| formula | space group | method | result | observed |
|---|---|---|---|---|
| AlCl3 | C2/m | HSE06 | computed lowest direct bandgap 6.67 eV; bandgap calculated with spin–orbit coupling (SOC) 6.57 eV | - |
| SrFeSbO5 | C2/c | HSE06 | computed lowest direct bandgap 4.00 eV; ρ 5.21 g/cm^3; formation energy with respect to competing phases -1 meV per atom | - |
| NaPd2S3 | P-3m1 | HSE06 | computed lowest direct bandgap 1.55 eV; bandgap calculated with spin–orbit coupling (SOC) 1.36 eV | - |
| In4MgS7 | P-3m1 | HSE06 | computed lowest direct bandgap 2.09 eV; bandgap calculated with spin–orbit coupling (SOC) 1.68 eV | - |
| HfPuSr2N4 | P2/m | HSE06 | computed lowest direct bandgap 0.63 eV | - |
| MgHg3Cl8 | R-3m | HSE06 | computed lowest direct bandgap 3.39 eV; bandgap calculated with spin–orbit coupling (SOC) 3.36 eV; computed minimum direct band gap with spin-orbit coupling 3.36 eV | - |
| Zn2VO4F | Pmn21 | HSE06 | computed lowest direct bandgap 5.29 eV | - |
| RaNiO3 | P2_1/m | HSE06 | computed lowest direct bandgap 3.42 eV; ρ 7.05 g/cm^3; formation energy with respect to competing phases 196 meV per atom | - |
| VNbO5 | P4/nmm | HSE06 | computed lowest direct bandgap 3.08 eV; bandgap calculated with spin–orbit coupling (SOC) 3.08 eV | - |
| Sc2S5O13 | P-1 | HSE06 | computed lowest direct bandgap 3.34 eV | - |
| TaCrLaCaO6 | Pc | HSE06 | computed lowest direct bandgap 2.94 eV; bandgap calculated with spin–orbit coupling (SOC) 2.90 eV | - |
| AlPO4 | P2_1/c | HSE06 | computed lowest direct bandgap 7.64 eV | - |
| Sr3SiO5 | I4/mcm | HSE06 | computed lowest direct bandgap 5.59 eV; bandgap calculated with spin–orbit coupling (SOC) 5.56 eV | - |
| orthorhombic Tl2Cd2S3O12 | - | HSE06 | computed lowest direct bandgap 6.02 eV; bandgap calculated with spin–orbit coupling (SOC) 5.80 eV; computed minimum direct band gap with spin-orbit coupling 5.89 eV | - |
| UPbLi2Se4 | P2/m | HSE06 | computed lowest direct bandgap 1.77 eV | - |
| Re2OBr8 | P-1 | HSE06 | computed lowest direct bandgap 0.91 eV | - |
| FrIn3Cl8 | P-3m1 | HSE06 | computed lowest direct bandgap 3.69 eV; bandgap calculated with spin–orbit coupling (SOC) 3.43 eV; computed minimum direct band gap with spin-orbit coupling 3.68 eV | - |
| UPbNa2O6 | R3 | r2SCAN | computed lowest direct bandgap 2.12 eV; bandgap calculated with spin–orbit coupling (SOC) 1.75 eV | - |
| Sr2BaO3 | P-3m1 | r2SCANh | computed lowest direct bandgap 3.95 eV; bandgap calculated with spin–orbit coupling (SOC) 3.91 eV; ρ 5.42 g/cm^3; formation energy with respect to competing phases 20 meV per atom | - |
| GaMnF5 | Immm | HSE06 | computed lowest direct bandgap 4.90 eV | - |
| Ga2S3 | P21/c | HSE06 | computed lowest direct bandgap 3.49 eV; bandgap calculated with spin–orbit coupling (SOC) 3.49 eV | Ga2S3 (monoclinic, Cc): band gap = 3.05 eV (single crystal, 300 K, thermoreflectance); Ga2S3 (α): optical gap = 3.42 eV (77 K) |
| CaGeN2 | R-3m | HSE06 | computed lowest direct bandgap 3.16 eV | - |
| C8H12O2 | P21/c | HSE06 | computed lowest direct bandgap 5.88 eV; bandgap calculated with spin–orbit coupling (SOC) 5.88 eV | - |
| MnCa4O5 | C2/m | r2SCAN+U | computed lowest direct bandgap 3.46 eV | - |
| Bi2LaSrS6 | P2_1/c | HSE06 | computed lowest direct bandgap 1.91 eV; bandgap calculated with spin–orbit coupling (SOC) 1.04 eV; computed minimum direct band gap with spin-orbit coupling 1.57 eV | - |
| PtK2Cl3F | Amm2 | HSE06 | computed lowest direct bandgap 3.37 eV; bandgap calculated with spin–orbit coupling (SOC) 3.08 eV; computed minimum direct band gap with spin-orbit coupling 3.22 eV | - |
| RuRb5O4 | P4/nmm | HSE06 | computed lowest direct bandgap 0.19 eV | - |
| SF7B | P3m1 | HSE06 | computed lowest direct bandgap 7.45 eV | - |
| Zn2Mo3O8 | P63mc | r2SCANh | computed lowest direct bandgap 2.72 eV | smallest direct gap = 1.9 eV (single crystal, photoelectrochemical photocurrent spectrum) |
| CuV4O11 | Cm | r2SCAN+U | computed lowest direct bandgap 1.81 eV | - |
| HgAu2Cs2 | C2/c | HSE06 | computed lowest direct bandgap 0.32 eV; bandgap calculated with spin–orbit coupling (SOC) 0.13 eV; computed minimum direct band gap with spin-orbit coupling 0.32 eV | - |
| K2ThMo3O12 | C2/c | HSE06 | computed lowest direct bandgap 5.06 eV | - |